CaAg2AlS4 in I-42m was studied in r2SCAN meta-GGA, where its volume per atom equals 21 Å^3/atom.

Within r²SCAN+D4, Ge<sub>8</sub>AsTe in Cmc2<sub>1</sub>, No. 36 is found to have a volume per atom of 25 Å^3/atom.

spinel TiS<sub>2</sub> was studied in r2SCAN meta-GGA, where its volume per atom equals 20 Å^3/atom. Experiment gives TiS2 (C2/m) a volume of 39.12 Å³/atom (diffraction).

Within r²SCAN+U+rVV10, BaMn<sub>4</sub>Cl<sub>12</sub> in Im-3, No. 204 is found to have a volume per atom of 24 Å^3/atom.

α-WCl<sub>6</sub> was studied in PET-MAD (a learned potential that was trained on r²SCAN), at its own relaxed structure and not DFT's, where its volume per atom equals 27 Å^3/atom. Measurements on WCl6 (R-3) find a volume of 25.50 Å³/atom (diffraction).

Within r2SCAN meta-GGA, NiRh<sub>4</sub> in R-3m, No. 166 is found to have a volume per atom of 13 Å^3/atom.

RbEuBeF<sub>6</sub> in P2<sub>1</sub>/m, No. 11 was studied in r2SCAN meta-GGA, where its volume per atom equals 14 Å^3/atom.

PbCl<sub>4</sub> in C2/c, No. 15 (under 4.5 GPa) was studied in HSE06+D3(BJ), where its volume per atom equals 24 Å^3/atom. In experiments on PbCl4 (C2/c) at ambient pressure, the volume is 30.40 Å³/atom (150 K, diffraction).

Nb<sub>5</sub>Cr in Cmmm, No. 65 was studied in OFR2, where its volume per atom equals 17 Å^3/atom.

Ta<sub>2</sub>Al<sub>3</sub> in Cmcm, No. 63 (under 20 GPa) was studied in EAM (force field) (remark: doubtful: it relaxed to a cell whose proportions differ from the given one's by over 8%), where its volume per atom equals 15 Å^3/atom.

Be<sub>3</sub>ZnTe<sub>4</sub> in P-43m, No. 215 was studied in r²SCAN+D3(BJ)-ATM, where its volume per atom equals 24 Å^3/atom.

Within r2SCAN meta-GGA, Hg6S5Se in R3m is found to have a volume per atom of 27 Å^3/atom.